- V2O5 in C2/c, on the lattice of Ta2O5: GGA-PBEsol calculated smallest direct gap 1.569 eV; vs lab value: unstrained V2O5 (Pmmn): smallest direct gap 2.3 eV (powder, diffuse reflectance)
- ClF₆K in R-3, +1.5% [11-20] uniaxial strain: HSE06 calculated smallest direct gap 4.459 eV
- orthorhombic Br₃CsPb in Pnma, +2.4% [100] uniaxial strain: r²SCANh+SOC calculated smallest direct gap 3.412 eV
- ordered In₀.₂₅Ga₀.₂₅Al₀.₅N in P-42m, +0.8% (110) biaxial strain: WC calculated smallest direct gap 1.725 eV